Simulation summary

Ge3N4 [I-43d] by r2SCAN → magnetic moment 0.00 μB/atom
Al2Pt [I4/mcm] by r2SCAN → formation energy -0.71 eV/atom [experiment: Al2Pt (Fm-3m): formation enthalpy = -252 kJ/mol (quoted from the de Boer and Pretorius compilations)]
InPt2Y [P6_3/mmc] by r2SCAN → formation energy -1.07 eV/atom
Cu2Pb7O8Br2 [Cm] by r2SCAN+rVV10 → largest atomic moment 0.60 μB, magnetisation 0.00 T, lead of parallel spins over the best other order -4 meV per magnetic atom
SrS3 [Pmmn] by r2SCAN → calculated least direct gap 1.07 eV
Co2FeTi [Fm-3m], double counting: fixed, kelvin: 600 by PBEsol+DMFT at 600 K with a fixed double counting, paramagnetic → paramagnet's gap by DMFT 0.0 eV, paramagnet's largest lasting local moment along one axis by DMFT 2.5 μB, largest instantaneous local moment along one axis by DMFT 2.74 μB
HgCuSeI [Pc] by r2SCAN+rVV10 → calculated least direct gap 0.95 eV
SnTiTe [P4/nmm] by r2SCAN → density 7.24 g/cm³, cohesive energy 3.85 eV/atom, states at Fermi level 0.36 per eV per atom
VTi2CN2 [I4/mmm] by PBEsol → resistivity times mean free path, ρλ (in the basal plane) 6.233 10⁻¹⁶ Ω m², resistivity times mean free path, ρλ (along c) 27.20 10⁻¹⁶ Ω m², Poisson's ratio (Hill average) 0.226, longitudinal speed of sound in a polycrystal 10.07 km/s, transverse speed of sound in a polycrystal 5.994 km/s, elastic Debye temperature 945.0 K
MnSbS2Br [C2/m] by PBE → volume 23.5 Å³/atom [experiment: volume = 23.38 Å³/atom (diffraction)]
Ge3C [P3m1], neutral germanium vacancy (site 6 of 6), 32-site supercell, μ_Ge at the Ge-rich limit by PBE (remark: doubtful: a label or description may not fit the structure that was computed) → formation energy -0.16 eV
Lu2YB6 [R-3m] by PBEsol → bulk modulus 182 GPa